CaSi2 [P4332] by r²SCAN (remark: without LO-TO splitting) → highest-frequency Γ mode without LO–TO splitting 457 cm-1 [lab value: CaSi2 (layered Zintl phase, R-3m): highest zone-centre phonon = 415 cm⁻¹ (powder, Raman spectroscopy)]
Pt2NiAl3 [R3m], +1% biaxial strain in the (11-20) plane by SevenNet-l3i5 (machine-learned potential) (remark: without LO-TO splitting) → highest-frequency Γ mode without LO–TO splitting 298 cm-1
AgSeF6 [Fm-3m] by r²SCAN (remark: without LO-TO splitting) → highest-frequency Γ mode without LO–TO splitting 474 cm-1
MgLaScCd [F-43m] by PET-OMat-S (machine-learned potential) (remark: without LO-TO splitting) → highest-frequency Γ mode without LO–TO splitting 200 cm-1
MgHg3O4 [Cmcm] by MACE-MPA-0 (machine-learned potential) (remark: doubtful: it relaxed to a cell whose proportions differ from the given one's by over 8%; without LO-TO splitting) → highest-frequency Γ mode without LO–TO splitting 506 cm-1
CsRbCl2 [P4/mmm] by PET-MAD-S 1.6+D3(BJ) (machine-learned potential) (remark: without LO-TO splitting) → highest-frequency Γ mode without LO–TO splitting 161 cm-1
Sr4Ti3O10 [I4/mmm], -1% biaxial strain in the (001) plane by r2SCAN+D3(BJ) (remark: without LO-TO splitting) → highest-frequency Γ mode without LO–TO splitting 736 cm-1
Sn3SeTe2 [P-3m1] by optPBE-vdW (remark: without LO-TO splitting) → highest-frequency Γ mode without LO–TO splitting 134 cm-1
CaTi2O4-type MgCr2O4 by r2SCAN+U (remark: without LO-TO splitting) → highest-frequency Γ mode without LO–TO splitting 702 cm-1 [lab value: MgCr2O4 (Fd-3m): highest zone-centre phonon = 684 cm⁻¹ (single crystal, Raman)]
Mg2Cd2SSe3 [P3m1] by HISS (remark: without LO-TO splitting) → highest-frequency Γ mode without LO–TO splitting 363 cm-1
Re5Ga [Cmmm], -3% biaxial strain in the (100) plane by r²SCAN (remark: without LO-TO splitting) → highest-frequency Γ mode without LO–TO splitting 244 cm-1
B1 CdS, +1% biaxial strain in the (110) plane by MACE-MPA-0 (machine-learned potential) (remark: without LO-TO splitting) → highest-frequency Γ mode without LO–TO splitting 124 cm-1 [lab value: CdS (F-43m): highest zone-centre phonon = 246 cm⁻¹ (film, 4.1 nm, 100 K, in situ resonant Raman)]